According to GGA-PBE, TiNbCN (space group I41md, no. 109) has an E_form of -1.24 eV/atom.
At the r²SCAN level, spinel Fe3S4 shows a largest site-resolved magnetic moment of 3.44 μ_B, a saturation magnetic polarisation J_s of 0.38 T, an absolute spin polarisation at the Fermi level of 95 % and a magnetic energy difference ΔE = E_other − E_FM (lowest-energy other order) of -328 meV per magnetic atom. When it is measured, the ordered moment is 3 μB (for Fe, 10 K, neutron powder diffraction) and the saturation moment per atom is 0.5343 μB (powder, 5 K, magnetometry).
At the GGA-PBE level, TbHg3 (space group P63/mmc) (remark: 4f moments left out) shows a magnetic moment of 0.00 μ_B/atom.
At the GGA-PBE level, InBN2 (space group Cm, no. 8) shows an electron effective mass m* of 0.18 mₑ.
At the r²SCAN+D4 level, Mo2TeO8 (space group P-3m1, no. 164) shows an E_exf per unit area of 26.3 meV Å⁻².
At the r²SCAN level, MnCoAs (space group P-62m) shows a theoretical density of 7.95 g/cm³, a formation energy with respect to competing phases of 50 meV/atom, a cohesive energy of 3.89 eV/atom and a density of states at the Fermi level of 0.47 per eV per atom.
At the PET-MAD-S 1.6 (machine-learned potential) level, RuNbN2 (space group P-3m1, no. 164) shows a frequency of the lowest Γ-point optical mode (negative values denote imaginary frequencies) of -169.1 cm-1.
At the r²SCAN+rVV10 level, HgCl (space group P21/c, no. 14) shows an E_form of -0.72 eV/atom. Experimentally, Hg2Cl2 (I4/mmm) has a formation enthalpy of -63.32 kcal/mol, or -0.6865 eV/atom (298.15 K).
At the DFT-LDA level, hcp Sc (space group P63/mmc, no. 194) shows a cell volume per atom of 22.6 Å³ per atom. In experiments on Sc (P63/mmc), the volume is 25.00 Å³/atom (diffraction).
At the r²SCAN level, VCrH4 (space group R-3m) shows a magnetic moment of 0.00 μ_B/atom.
At the GGA-PBEsol level, marcasite-type FeSe2 (space group Pnnm, no. 58) shows a calculated electronic band gap of 0.31 eV. Experimentally, FeSe2 (Pnnm) has a band gap of 0.9 eV.
According to r²SCAN, MgAl2Si2 (space group P-3m1) has a magnetic moment of 0.00 μ_B/atom.